Calculated properties

* Cs3ReO4 (Imm2, orthorhombic), As on the O site (5-fold site), 25% As substitution: HSEsol total magnetic moment per cell 1 μ_B
* Ti4ZnC2Bi (P-6m2, hexagonal): DFT-r2SCAN Vzz(Bi) -61.6 ×10²¹ V/m², EFG asymmetry (Bi) 0.00, absolute value of eQV_zz/h at the bismuth nucleus 628 MHz, highest-frequency Bi NQR line 105 MHz
* MgMn2S4 (P2/m, monoclinic): DFT-r2SCAN largest spin magnetic moment in an atom-centered sphere 3.64 μ_B
* Al in place of Si at the interface of TiN(001) on Si(001), 1.35×10¹⁴ per cm²: DFT-HSE06 (remark: an idealized interface; the same calculation in r2SCAN failed its lab check) interfacial segregation energy (Si bulk reference) -1.91 eV
* ordered Ga1.5Al0.5O3 (P-1, triclinic), native Ga interstitial: DFT-HSE06 (remark: further charges may be stable) E(+3/+2) - E_VBM 3.63 eV, E_CBM - E(+3/+2) 1.00 eV, E(+2/+1) - E_VBM 3.64 eV, E_CBM - E(+2/+1) 0.99 eV, E(+1/0) - E_VBM 4.59 eV, E_CBM - E(+1/0) 0.04 eV
* Heusler YPd2Sn, under 2.5 GPa: AM05 V/N 18.4 Å³/atom [observed: YPd2Sn (Fm-3m) at ambient pressure: volume 18.81 Å³/atom (diffraction)]
* NpSbTe (P4/nmm): r2SCAN+rVV10 Np-6d N(EF) per eV per Np atom 0.035, Np-5f N(EF) per eV per Np atom 0.16, Sb-5s N(EF) per eV per Sb atom 0.013, Sb-5p N(EF) per eV per Sb atom 0.12, Te-5s N(EF) per eV per Te atom 0.002, Te-5p N(EF) per eV per Te atom 0.11
* Mn2C (Pnnm, orthorhombic): r2SCAN + spin-orbit coupling MAE density 0.22 MJ/m³, anisotropy energy E_ani 0.022 meV per magnetic atom, magnetocrystalline anisotropy field μ₀H_A 0.29 T, magnetic hardness parameter κ 0.27, theoretical (BH)_max 383 kJ/m³, spin magnetization 1.95 T
* Ta6O (C2/m, monoclinic), under 5 GPa: DFT-r2SCAN lowest optical-branch frequency at the BZ center (negative for an imaginary mode) 100.2 1/cm
* LaRh2As (Cmcm, orthorhombic): DFT-r2SCAN elastic tensor component C11 190 GPa, elastic tensor component C12 107 GPa, elastic tensor component C13 94.2 GPa, elastic tensor component C22 210 GPa, elastic tensor component C23 116 GPa, elastic tensor component C33 201 GPa
* Mg4Pd7Au (P-1, triclinic): DFT-r2SCAN Pd-4d N(EF) per eV per Pd atom 0.26, Au-5d N(EF) per eV per Au atom 0.11
* Ba2SeO5 (I4mm), holes: HSE06 + spin-orbit coupling (remark: The holes are so heavy that they may hop rather than move in bands, which the calculation assumes) maximum S²σ/τ at 300 K 9.8 ×10¹⁰ W/(m K² s), maximum S²σ/τ at 600 K 13 ×10¹⁰ W/(m K² s), maximum S²σ/τ at 900 K 11 ×10¹⁰ W/(m K² s)
* Rh8Zn5B4 (Cmmm): DFT-r2SCAN (remark: metallic, and in good metals electrons carry most of the heat) K/G 2.51, P-wave velocity VP 5.83 km s⁻¹, transverse wave speed cT 2.97 km s⁻¹, average sound velocity 3.33 km s⁻¹, Debye temperature (ΘD) 434 K, amorphous limit of the lattice thermal conductivity 1.3 W m⁻¹ K⁻¹
* BeZn4S4Se (R3m, rhombohedral): DFT-HSE06 calculated band gap 3.03 eV
* SrY3Ag4 (P4/mmm, tetragonal): DFT-r2SCAN mean atoms-in-molecules (AIM) basin volume for Sr 19.3 Å^3, mean atoms-in-molecules (AIM) basin volume for Y 17.9 Å^3, mean atoms-in-molecules (AIM) basin volume for Ag 31.7 Å^3
* BiP3O9 (C2221, orthorhombic), mobile holes (h⁺): HSE06 + spin-orbit coupling thermopower at 600 K for a doping level of 1e+18 cm⁻³ 781 uV/K, thermopower at 600 K for a doping level of 1e+19 cm⁻³ 583 uV/K, thermopower at 600 K for a doping level of 1e+20 cm⁻³ 384 uV/K, thermopower at 600 K for a doping level of 1e+21 cm⁻³ 186 uV/K
* Zr4SnC2Bi (P-6m2, hexagonal): DFT-r2SCAN Fermi-level density of states 0.44 per eV per atom
* Na2Y2SnS6 (C2/m, monoclinic): DFT-r2SCAN V/N 24.1 Å³/atom
* CaGe(PO4)2 (C2/m): DFT-r2SCAN K/G 1.40, P-wave velocity VP 7.05 km s⁻¹, transverse wave speed cT 4.27 km s⁻¹, average sound velocity 4.72 km s⁻¹, Debye temperature (ΘD) 622 K, amorphous limit of the lattice thermal conductivity 1.7 W m⁻¹ K⁻¹
* ZnP (Pbca): r2SCAN + spin-orbit coupling (remark: The undoped crystal's own electrons and holes change the coefficient by 10 μV/K or more up to 10¹⁸ per cm³ at 900 K, and the second set's often at heavier doping and lower temperature too. Those values hang on the gap, and on giving electrons and holes the same relaxation time. r2SCAN usually makes a gap too narrow. HSE06 gives these bands a gap of 1.41 eV) σ/τ at zero doping and T = 600 K 0.00040 ×10¹⁸ per Ω m s, σ/τ at zero doping and T = 900 K 0.022 ×10¹⁸ per Ω m s
* Rb2KSnF8 (P2/m, monoclinic): DFT-r2SCAN valence-band hole effective mass at an angle of 6° to a 9.8 m₀
* diaboleite (Pb2Cu(OH)4Cl2): r2SCAN+U+rVV10 calculated band gap 2.46 eV
* YCuAu2 (Pmmn, orthorhombic): r2SCAN+rVV10 bulk modulus K 111 GPa
* Na2CuAg3Cl6 (C2, monoclinic), -3.6% equibiaxial strain in (100), other strain components zero: DFT-PBEsol lowest optical-branch frequency at the BZ center (negative for an imaginary mode) 17.38 1/cm
* Zr2Pt5Si3 (Cmc21, orthorhombic): DFT-r2SCAN Zr-4d N(EF) per eV per Zr atom 0.61, Pt-5d N(EF) per eV per Pt atom 0.23, Si-3p N(EF) per eV per Si atom 0.24
* LaBiZnFeO6 (Pc, monoclinic): r2SCAN+U Vzz(Fe) -3.19 ×10²¹ V/m², EFG asymmetry (Fe) 0.58
* WPt5 (Cmmm, orthorhombic): DFT-r2SCAN V/N 15.3 Å³/atom
* PdTe2 (P-3m1, trigonal): r2SCAN+rVV10 V/N 24.5 Å³/atom [observed: volume 23.90 Å³/atom (113 K, diffraction)]
* La3AlTe6 (Cmc21): r2SCAN+rVV10 a-axis electron effective mass 0.30 m₀, electron effective mass along b 1.4 m₀, me* along c 2.5 m₀
* K7SrBi2B15O30 (R32): DFT-r2SCAN first-neighbor distance r(B–O) 1.34 angstrom, first-neighbor distance r(Bi–O) 2.35 angstrom, first-neighbor distance r(Sr–O) 2.52 angstrom, first-neighbor distance r(K–O) 2.74 angstrom
* Tl2AgCuCl4 (I-42m, tetragonal): r2SCAN shifted to the HSE06 gap + spin-orbit coupling real part of the refractive index at 589 nm with the electric field perpendicular to c 2.19, refractive index for 589 nm light polarised parallel to the c-axis 2.37
* film of tetragonal Ti5Se4(110) on orthorhombic BaZnOS(010): r2SCAN+rVV10 with HSE06 band edges (remark: this method failed a lab check: a barrier's change between two metals on one substrate) Ec − EF at the interface 0.55 eV, EF − Ev at the interface 2.83 eV